NbNi3 (P63/mmc); SevenNet-0 (machine-learned potential); volume 12.3 Å³/atom [observed: NbNi3 (Pmmn): volume 12.44 Å³/atom (diffraction)]
alpha-alumina (R-3c), Ta substitutional on Al (Ta(Al)); r2SCAN with HSE06 band edges; unpaired electrons (charge +2) 0.00; unpaired electrons (charge +1) 1; unpaired electrons (charge 0) 2; unpaired electrons (charge -1) 3; unpaired electrons (charge -2) 2
Cs2Sr3Br8 (C2/m); r2SCAN+rVV10; formation energy -2.27 eV/atom
NaHClBr (Cm); GGA-PBEsol; volume 25.3 Å³/atom